{"compound": "hexagonal close-packed Re", "method": "r²SCAN", "atomic volume [Å3/atom]": 15, "experimental value": "volume = 14.71 Å³/atom (diffraction)"}
{"compound": "rhombohedral SrMg2Mo3O12", "space_group": "R-3c", "method": "r2SCAN+U", "atomic volume [Å3/atom]": 17}
{"compound": "tetragonal ZnGa2GeN4", "space_group": "I-42m", "method": "r²SCAN", "atomic volume [Å3/atom]": 11}
{"compound": "2H-Si", "system": "under 4 GPa", "method": "GGA-PBEsol", "atomic volume [Å3/atom]": 19, "experimental value": "Si (Fd-3m) at ambient pressure: volume = 20.02 Å³/atom (298 K, diffraction)"}
{"compound": "orthorhombic VOCl", "space_group": "Pmmn", "method": "r²SCAN", "atomic volume [Å3/atom]": 17, "experimental value": "volume = 16.44 Å³/atom (diffraction)"}
{"compound": "orthorhombic AgBS3", "space_group": "Pna21", "method": "r²SCAN", "atomic volume [Å3/atom]": 18}
{"compound": "antifluorite Na2Te", "system": "under 2 GPa", "method": "PET-OMat-S (machine-learned potential)", "atomic volume [Å3/atom]": 30, "experimental value": "Na2Te (Fm-3m) at ambient pressure: volume = 32.42 Å³/atom (diffraction)"}
{"compound": "tetragonal Ba2H2ICl", "space_group": "P4mm", "method": "r2SCAN+rVV10", "atomic volume [Å3/atom]": 27}
{"compound": "tetragonal NbMo2", "space_group": "I4/mmm", "method": "GGA-PBE", "atomic volume [Å3/atom]": 17}
{"compound": "orthorhombic Sr2FeF6", "space_group": "Cmce", "method": "GGA-PBE", "atomic volume [Å3/atom]": 16}
{"compound": "tetragonal NaBiS2", "space_group": "I41/amd", "method": "r2SCAN+rVV10", "atomic volume [Å3/atom]": 23}
{"compound": "monoclinic Mn2CrCl6", "space_group": "C2/m", "method": "r2SCAN+U", "atomic volume [Å3/atom]": 24}